Calculated properties

## LiZrNiIn (F-43m)
DFT-r2SCAN results
energy of formation: -0.46 eV/atom

## C$_{50}$H$_{60}$N$_{4}$S$_{2}$ (P$\bar{1}$)
r2SCAN+D4 results
remark: doubtful: the cell isn't fully relaxed
volume: 9.1 Å³/atom
expt.: volume = 9.71 Å³/atom (293 K, diffraction)

## V$_{2}$Hf$_{2}$C$_{3}$ (R$\bar{3}$m)
DFT-r2SCAN results
shear modulus: 104 GPa
Young's modulus: 271 GPa

## Ga$_{4}$MnMgSe$_{8}$ (P$\bar{4}$)
DFT-HSE06 results
theoretical band gap: 2.84 eV

## Ti5Sn2N3 (R-3m)
DFT-r2SCAN results
states at Fermi level with spin-orbit coupling: 0.67 per eV per atom

## Ni(001)/WSi-ended W$_{5}$Si$_{3}$(110)
r2SCAN+rVV10 results
spacing: 1.56 Å

## MnAgSe$_{2}$ (R3m), (11$\bar{2}$0) surface, 7.3 Å thick
optPBE-vdW results
remark: not the ground state; doubtful: it includes the strain energy of another functional's geometry
surface energy: 0.40 J/m2

## Co$_{3}$Mg$_{2}$P (R$\bar{3}$m)
DFT-r2SCAN results
site moments (Mg): -0.06 μB
site moments (Co): 0.89 μB
site moments (P): -0.03 μB

## IrSrBa$_{6}$ (C2/c)
DFT-r2SCAN results
volume: 57.9 Å³/atom

## Rh$_{3}$La$_{2}$Si$_{5}$ (Ibam)
DFT-r2SCAN results
density: 6.90 g/cm³

## melilite-type Be$_{2}$Dy$_{2}$GeO$_{7}$
DFT-r2SCAN results
electron density of states mass: 0.49 m_e
effective density of conduction states at 300 K: 8.7e+18 per cm³
distance to the next conduction band: 0.88 eV

## Fe$_{6}$ScGe$_{4}$ (R$\bar{3}$m)
DFT-r2SCAN results
volume: 13.6 Å³/atom